| crystal | space group | case | method | remark | volume [Å³ per atom] | observed |
|---|---|---|---|---|---|---|
| MgCu2WN4 | I-42m | - | DFT (PBEsol) | - | 11.8 | - |
| TlBa2Cu2AmO7 | Pmm2 | - | DFT (r2SCAN) | - | 14.7 | - |
| Co3InC | Pm-3m | - | hybrid DFT (HSE06) | doubtful: a missing or small moment may come from starting with too little spin, or none | 10.7 | - |
| TiTaSe4 | C2/m | - | r2SCAN+rVV10 | - | 22.1 | - |
| AgC4N3 | Ima2 | - | r2SCAN+rVV10 | - | 14.8 | - |
| CsCuIBr6 | P1 | - | r2SCAN+rVV10 | - | 35.2 | - |
| RuZn6 | Fm-3m | - | PET-OMat-S (machine-learned potential) | - | 15.5 | - |
| Ti4AlN4 | I4/m | - | PET-OMat-S (machine-learned potential) | - | 10.5 | - |
| ZnIn3PTe4 | P1 | - | BEEF-vdW | - | 33.6 | - |
| Re3HSe4 | C2/m | - | r2SCAN+rVV10 | - | 20.4 | - |
| 3R-NbS2 | R3m | at 2 GPa | vdW-DF-cx | - | 18.2 | - |
| zinc-blende GaAs | F-43m | +2% biaxial strain in the (110) plane | DFT (PBEsol) | - | 23.4 | unstrained GaAs (F-43m): volume = 22.59 Å³/atom (diffraction) |
| V2PdAgS4 | P-3m1 | - | DFT (r2SCAN) | - | 16.5 | - |
| Ti3Co3GeSi2 | P-6 | -1.5% uniaxial deformation along [0001] | DFT (r2SCAN) | - | 12.9 | - |
| FrMgSb | P4/nmm | - | r2SCAN+rVV10 | - | 36.8 | - |
| InB4NAs4 | R3m | under biaxial strain of -2.4% in the (10-10) plane | PBE0 | - | 13.5 | - |
| Ag2Hg2Te3O12 | P2_1/c | - | DFT (r2SCAN) | - | 13.9 | volume = 13.68 Å³/atom (295 K, diffraction) |
| TiPd6In | P4/mmm | - | PET-OMat-S (machine-learned potential) | - | 15.8 | - |
| geikielite (MgTiO3) | R-3 | - | r2SCAN+SOC | - | 10.2 | volume = 10.25 Å³/atom (diffraction) |
| W0.143Sn0.857S2 | P-3m1 | random solid solution | r2SCAN+rVV10 | - | 22.7 | - |
| CrAgAu6 | P4/mmm | - | DFT (r2SCAN) | - | 17.2 | - |
| Ru2Co3Ni | Pm | external pressure of 4.5 GPa | DFT (r2SCAN) | - | 11.6 | - |
| ScBiSe3 | P21/m | - | DFT (r2SCAN) | - | 28.3 | - |
| NaNiP3O9 | R3 | - | r2SCAN+U | - | 13.8 | NaNiP3O9 (Pcca): volume = 12.71 Å³/atom (298 K, diffraction) |